compound	space group	functional	remark	formation energy per atom [eV per atom]	experimental value
β-GeS2	P21/c	revTPSS	it relaxed far from the starting structure	-0.38	formation enthalpy -125 kJ/mol (at 298 K, by fluorine bomb calorimetry)